r2SCAN+D3(BJ) gives NbWMo2Se8 (Imm2, no. 44) an E_f of -0.77 eV/atom.
r2SCAN+rVV10 predicts that PdF2 (P21/c) has an E_f of -1.35 eV/atom. In experiments on PdF2 (P42/mnm), the formation enthalpy is -495 kJ/mol (at 298 K, by solution calorimetry).
r2SCAN predicts that CdTiN2 (I4_1/amd, no. 141) has an E_f of -0.60 eV/atom.
r2SCAN predicts that MnV4Se8 (F-43m, no. 216) has an E_f of -0.94 eV/atom.